AsP (C2/m, No. 12)
functional: hybrid DFT (HSE06)
theoretical lowest direct bandgap: 0.43 eV
theoretical E_g (with SOC): 0.42 eV
theoretical minimum direct band gap with spin-orbit coupling: 0.42 eV
expt.: AsP (alloy, Cmce): band gap 0.23 eV (FTIR absorption); P0.5As0.5 (alloy, Cmce): band gap 0.26 eV (absorption edge from polarised infrared reflection)